DFT results

- CoCuF<sub>6</sub> (space group No. 2): r2SCAN+U net moment 0.25 μB/atom
- Ni<sub>4</sub>YNaB<sub>4</sub> (space group No. 5): r2SCAN density 5.52 g/cm³, energy above competing phases 106 meV/atom, cohesive energy 5.20 eV/atom, states at Fermi level 0.18 per eV per atom
- FeAsO4 (space group I-4): PBE net moment 0.00 μB/atom
- InNiMgLi (space group No. 216): r2SCAN volume 15.6 Å³/atom
- GdLi<sub>3</sub>Cl<sub>6</sub> (space group No. 12): r2SCAN+rVV10 (remark: the magnetic order is undecided) largest atomic moment 6.94 μB, magnetisation 0.38 T, lead of parallel spins over the best other order 0.0 meV per magnetic atom
- AuF5 (space group C2/c): r2SCAN+rVV10 shear modulus 14 GPa, Young's modulus 36 GPa
- Pd<sub>7</sub>Mn (space group No. 225): r2SCAN density 11.13 g/cm³, cohesive energy 4.19 eV/atom, states at Fermi level 1.096 per eV per atom
- EuZnSbF (space group P4/nmm): r2SCAN+rVV10 (remark: the magnetic order is undecided) net moment 0.00 μB/atom
- Ca<sub>3</sub>Li<sub>3</sub>SbP<sub>2</sub> (space group No. 189): PBE energy of formation -1.02 eV/atom
- CrB-type calcium monosilicide (space group No. 63): PBEsol (remark: without LO-TO splitting) top optical phonon 383 cm-1; vs measured: CaSi (Cmcm): highest zone-centre phonon = 355.9 cm⁻¹ (film, micro-Raman at room temperature)
- LiV2Os (space group F-43m): r2SCAN largest atomic moment 1.61 μB, magnetisation 0.36 T, size of the spin polarisation at Fermi level 31 %, lead of parallel spins over the best other order 59 meV per magnetic atom
- CdZn (space group Fd-3m): LDA volume 17.3 Å³/atom
- Ta3NbC2 (space group P3m1): PBEsol lowest optical phonon at the zone centre (negative if imaginary) 73.13 cm⁻¹
- GaSrSiH (space group No. 156), biaxial ε<sub>∥</sub> = +1.2%, (0001) plane: PBEsol transverse speed of sound in a polycrystal 3.221 km/s, elastic Debye temperature 400.4 K
- AgCuAl2 (space group P3m1): SevenNet-0 (machine-learned potential) energy of formation -0.04 eV/atom
- MoTa<sub>4</sub>S<sub>10</sub> (space group No. 8), two-dimensional structure, 2-layer-thick film: PBE+D3(BJ) cleavage energy 0.58 J/m2